Within DFT-r2SCAN, Al12Mo (Im-3) is found to have a Cv(50 K) of 34 J/(mol K), a Cv(100 K) of 140 J/(mol K), a Cv(200 K) of 254 J/(mol K), a Cv(298 K) of 289 J/(mol K), a Cv(600 K) of 315 J/(mol K) and a Cv(1000 K) of 321 J/(mol K).
hexagonal YPO4 (P6222) was studied in DFT-r2SCAN, where its Cv(50 K) equals 15.0 J/(mol K), its Cv(100 K) equals 43.8 J/(mol K), its Cv(200 K) equals 79.2 J/(mol K), its Cv(298 K) equals 99.6 J/(mol K), its Cv(600 K) equals 129.6 J/(mol K) and its Cv(1000 K) equals 141.6 J/(mol K). Measurements on YPO4 (I41/amd) find a heat capacity of 103.81 J/(mol K) (298 K).
Within r²SCAN+rVV10, Tl2SbF5 (Cmcm) is found to have a Cv(50 K) of 84.8 J/(mol K), a Cv(100 K) of 128.0 J/(mol K), a Cv(200 K) of 168.0 J/(mol K), a Cv(298 K) of 183.2 J/(mol K), a Cv(600 K) of 195.2 J/(mol K) and a Cv(1000 K) of 197.6 J/(mol K).
Within r²SCAN+rVV10, RbPSe2S (Immm) is found to have a Cv(50 K) of 54.5 J/(mol K), a Cv(100 K) of 80.0 J/(mol K), a Cv(200 K) of 103.0 J/(mol K), a Cv(298 K) of 112.5 J/(mol K), a Cv(600 K) of 121.5 J/(mol K) and a Cv(1000 K) of 123.5 J/(mol K).
Within r²SCAN+U, Cr2Mn3Si3O12 (Ia-3d) is found to have a Cv(50 K) of 36 J/(mol K), a Cv(100 K) of 122 J/(mol K), a Cv(200 K) of 262 J/(mol K), a Cv(298 K) of 344 J/(mol K), a Cv(600 K) of 444 J/(mol K) and a Cv(1000 K) of 478 J/(mol K).
Within r²SCAN+rVV10, CdI2-type MgI2 is found to have a Cv(50 K) of 36.9 J/(mol K), a Cv(100 K) of 57.9 J/(mol K), a Cv(200 K) of 69.3 J/(mol K), a Cv(298 K) of 72.3 J/(mol K), a Cv(600 K) of 74.1 J/(mol K) and a Cv(1000 K) of 74.7 J/(mol K). In the lab, it shows a heat capacity of 74.85 J/(mol K) (298 K).
Ni2SrSi (Pmmn) was studied in DFT-r2SCAN, where its Cv(50 K) equals 25.2 J/(mol K), its Cv(100 K) equals 56.8 J/(mol K), its Cv(200 K) equals 83.2 J/(mol K), its Cv(298 K) equals 91.2 J/(mol K), its Cv(600 K) equals 97.6 J/(mol K) and its Cv(1000 K) equals 98.8 J/(mol K).
TaFe2 (P63/mmc) was studied in DFT-r2SCAN, where its Cv(50 K) equals 16.5 J/(mol K), its Cv(100 K) equals 41.4 J/(mol K), its Cv(200 K) equals 62.7 J/(mol K), its Cv(298 K) equals 68.7 J/(mol K), its Cv(600 K) equals 73.2 J/(mol K) and its Cv(1000 K) equals 74.4 J/(mol K). As measured, it has a heat capacity of 17.878 cal/(mol K) (298 K).
Within DFT-r2SCAN, GaPdLiF6 (P-31c) is found to have a Cv(50 K) of 27.9 J/(mol K), a Cv(100 K) of 81.0 J/(mol K), a Cv(200 K) of 153.9 J/(mol K), a Cv(298 K) of 186.3 J/(mol K), a Cv(600 K) of 213.3 J/(mol K) and a Cv(1000 K) of 220.5 J/(mol K).
Within DFT-r2SCAN, TmLiSiO4 (Pnma) is found to have a Cv(50 K) of 18.9 J/(mol K), a Cv(100 K) of 51.1 J/(mol K), a Cv(200 K) of 97.3 J/(mol K), a Cv(298 K) of 123.9 J/(mol K), a Cv(600 K) of 156.8 J/(mol K) and a Cv(1000 K) of 167.3 J/(mol K).
Within DFT-r2SCAN, InCu2Tm2 (P4/mbm) is found to have a Cv(50 K) of 59.5 J/(mol K), a Cv(100 K) of 100.0 J/(mol K), a Cv(200 K) of 117.5 J/(mol K), a Cv(298 K) of 121.5 J/(mol K), a Cv(600 K) of 124.0 J/(mol K) and a Cv(1000 K) of 124.5 J/(mol K).
Co6MgP4 (P-6m2) was studied in DFT-r2SCAN, where its Cv(50 K) equals 24 J/(mol K), its Cv(100 K) equals 100 J/(mol K), its Cv(200 K) equals 198 J/(mol K), its Cv(298 K) equals 235 J/(mol K), its Cv(600 K) equals 264 J/(mol K) and its Cv(1000 K) equals 271 J/(mol K).
monoclinic Ga2S3 (Cc) was studied in DFT-r2SCAN, where its Cv(50 K) equals 28.5 J/(mol K), its Cv(100 K) equals 61.0 J/(mol K), its Cv(200 K) equals 97.0 J/(mol K), its Cv(298 K) equals 110.5 J/(mol K), its Cv(600 K) equals 121.0 J/(mol K) and its Cv(1000 K) equals 123.5 J/(mol K). In experiments on it, the heat capacity is 112.6 J/(mol K) (monoclinic ordered metal-deficient zinc blende, powder, 298 K, Tian-Calvet and relaxation calorimetry).
FeSc3C4 (Immm) was studied in DFT-r2SCAN, where its Cv(50 K) equals 8.0 J/(mol K), its Cv(100 K) equals 44.8 J/(mol K), its Cv(200 K) equals 109.6 J/(mol K), its Cv(298 K) equals 144.8 J/(mol K), its Cv(600 K) equals 181.6 J/(mol K) and its Cv(1000 K) equals 192.8 J/(mol K).
Within r²SCAN+U, PdNi3Ca3O8 (R-3m) is found to have a Cv(50 K) of 27 J/(mol K), a Cv(100 K) of 106 J/(mol K), a Cv(200 K) of 234 J/(mol K), a Cv(298 K) of 297 J/(mol K), a Cv(600 K) of 352 J/(mol K) and a Cv(1000 K) of 366 J/(mol K).
In2AuCuTe4 (I-4) was studied in r²SCAN+rVV10, where its Cv(50 K) equals 100.8 J/(mol K), its Cv(100 K) equals 159.2 J/(mol K), its Cv(200 K) equals 188.0 J/(mol K), its Cv(298 K) equals 193.6 J/(mol K), its Cv(600 K) equals 198.4 J/(mol K) and its Cv(1000 K) equals 199.2 J/(mol K).
Within r²SCAN+rVV10, PtP2S6 (R3) is found to have a Cv(50 K) of 37.8 J/(mol K), a Cv(100 K) of 94.5 J/(mol K), a Cv(200 K) of 158.4 J/(mol K), a Cv(298 K) of 187.2 J/(mol K), a Cv(600 K) of 213.3 J/(mol K) and a Cv(1000 K) of 220.5 J/(mol K).
Al10PdBa3O20 (C2/m) was studied in DFT-r2SCAN, where its Cv(50 K) equals 78 J/(mol K), its Cv(100 K) equals 207 J/(mol K), its Cv(200 K) equals 435 J/(mol K), its Cv(298 K) equals 581 J/(mol K), its Cv(600 K) equals 758 J/(mol K) and its Cv(1000 K) equals 813 J/(mol K).
Within DFT-r2SCAN, La3SbN2 (Pmmn) is found to have a Cv(50 K) of 52.8 J/(mol K), a Cv(100 K) of 90.0 J/(mol K), a Cv(200 K) of 123.6 J/(mol K), a Cv(298 K) of 135.6 J/(mol K), a Cv(600 K) of 145.8 J/(mol K) and a Cv(1000 K) of 148.2 J/(mol K).
InSe (Pmmn) was studied in r²SCAN+rVV10, where its Cv(50 K) equals 24.6 J/(mol K), its Cv(100 K) equals 38.8 J/(mol K), its Cv(200 K) equals 46.4 J/(mol K), its Cv(298 K) equals 48.2 J/(mol K), its Cv(600 K) equals 49.4 J/(mol K) and its Cv(1000 K) equals 49.8 J/(mol K). In the lab, InSe (phase not stated) shows a heat capacity of 50.3 J/(mol K) (298.15 K).
Within r²SCAN+U, Ba3Zr2VO9 (C2/m) is found to have a Cv(50 K) of 58 J/(mol K), a Cv(100 K) of 148 J/(mol K), a Cv(200 K) of 260 J/(mol K), a Cv(298 K) of 309 J/(mol K), a Cv(600 K) of 354 J/(mol K) and a Cv(1000 K) of 366 J/(mol K).
FeGa (R-3m) was studied in DFT-r2SCAN, where its Cv(50 K) equals 12.2 J/(mol K), its Cv(100 K) equals 30.2 J/(mol K), its Cv(200 K) equals 43.2 J/(mol K), its Cv(298 K) equals 46.6 J/(mol K), its Cv(600 K) equals 49.0 J/(mol K) and its Cv(1000 K) equals 49.6 J/(mol K).
Sr4As2O (I4/mmm) was studied in r²SCAN+rVV10, where its Cv(50 K) equals 75.6 J/(mol K), its Cv(100 K) equals 126.7 J/(mol K), its Cv(200 K) equals 156.8 J/(mol K), its Cv(298 K) equals 165.2 J/(mol K), its Cv(600 K) equals 172.2 J/(mol K) and its Cv(1000 K) equals 173.6 J/(mol K).
Within DFT-r2SCAN, AuSbO4 (Cc) is found to have a Cv(50 K) of 18.6 J/(mol K), a Cv(100 K) of 49.2 J/(mol K), a Cv(200 K) of 90.0 J/(mol K), a Cv(298 K) of 112.8 J/(mol K), a Cv(600 K) of 138.0 J/(mol K) and a Cv(1000 K) of 145.2 J/(mol K).
Within DFT-r2SCAN, Cu2AgPS4 (I-42m) is found to have a Cv(50 K) of 57.6 J/(mol K), a Cv(100 K) of 106.4 J/(mol K), a Cv(200 K) of 158.4 J/(mol K), a Cv(298 K) of 177.6 J/(mol K), a Cv(600 K) of 193.6 J/(mol K) and a Cv(1000 K) of 197.6 J/(mol K).
Within r²SCAN+rVV10, ordered Cs0.5K0.5YbP (P4mm) is found to have a Cv(50 K) of 37.8 J/(mol K), a Cv(100 K) of 57.6 J/(mol K), a Cv(200 K) of 69.3 J/(mol K), a Cv(298 K) of 72.3 J/(mol K), a Cv(600 K) of 74.1 J/(mol K) and a Cv(1000 K) of 74.7 J/(mol K).
Zr3O3N2 (Cmcm) was studied in DFT-r2SCAN, where its Cv(50 K) equals 16.8 J/(mol K), its Cv(100 K) equals 56.0 J/(mol K), its Cv(200 K) equals 116.8 J/(mol K), its Cv(298 K) equals 149.6 J/(mol K), its Cv(600 K) equals 184.0 J/(mol K) and its Cv(1000 K) equals 193.6 J/(mol K).
Within r²SCAN+rVV10, Pb2Ba3Cl10 (R-3m) is found to have a Cv(50 K) of 166 J/(mol K), a Cv(100 K) of 288 J/(mol K), a Cv(200 K) of 348 J/(mol K), a Cv(298 K) of 362 J/(mol K), a Cv(600 K) of 370 J/(mol K) and a Cv(1000 K) of 374 J/(mol K).
Within DFT-r2SCAN, Cs2V2O6·H2O (Pbcm) is found to have a Cv(50 K) of 84 J/(mol K), a Cv(100 K) of 136 J/(mol K), a Cv(200 K) of 194 J/(mol K), a Cv(298 K) of 228 J/(mol K), a Cv(600 K) of 276 J/(mol K) and a Cv(1000 K) of 296 J/(mol K).
A-type Lu2O3 was studied in DFT-r2SCAN, where its Cv(50 K) equals 23.0 J/(mol K), its Cv(100 K) equals 49.0 J/(mol K), its Cv(200 K) equals 83.5 J/(mol K), its Cv(298 K) equals 101.0 J/(mol K), its Cv(600 K) equals 117.5 J/(mol K) and its Cv(1000 K) equals 122.0 J/(mol K). As measured, Lu2O3 (Ia-3) has a heat capacity of 101.8 J/(mol K) (298.15 K, evaluated compilation).
FeCH3PO3·H2O (P21) was studied in r²SCAN+rVV10, where its Cv(50 K) equals 26 J/(mol K), its Cv(100 K) equals 68 J/(mol K), its Cv(200 K) equals 121 J/(mol K), its Cv(298 K) equals 155 J/(mol K), its Cv(600 K) equals 212 J/(mol K) and its Cv(1000 K) equals 246 J/(mol K).
delafossite CuScO2 (R-3m) was studied in DFT-r2SCAN, where its Cv(50 K) equals 16.0 J/(mol K), its Cv(100 K) equals 34.4 J/(mol K), its Cv(200 K) equals 62.8 J/(mol K), its Cv(298 K) equals 78.0 J/(mol K), its Cv(600 K) equals 93.2 J/(mol K) and its Cv(1000 K) equals 97.2 J/(mol K).